Calculated properties

Q: What does HSE06 give for FeSi-type RuGe?
A: The calculated smallest valence-to-conduction band separation at the same k-point is 0.70 eV.
In experiments on it, the band gap is 0.15 eV (B20 cubic, ceramic, electrical resistivity).

Task: estimate the HSE06 result for C4H12AgNSe5 (space group #9).
Answer: calculated smallest valence-to-conduction band separation at the same k-point 1.96 eV and calculated energy gap including spin-orbit interaction 1.94 eV

Q: What does HSE06 give for Ba2NAt (space group #166)?
A: The calculated smallest valence-to-conduction band separation at the same k-point is 1.96 eV, the calculated energy gap including spin-orbit interaction is 1.95 eV and the calculated lowest direct bandgap including spin-orbit interaction is 1.95 eV.

Q: What does HSE06 give for Ba2BiCoO5 (space group #36)?
A: The calculated smallest valence-to-conduction band separation at the same k-point is 2.61 eV and the calculated energy gap including spin-orbit interaction is 2.58 eV.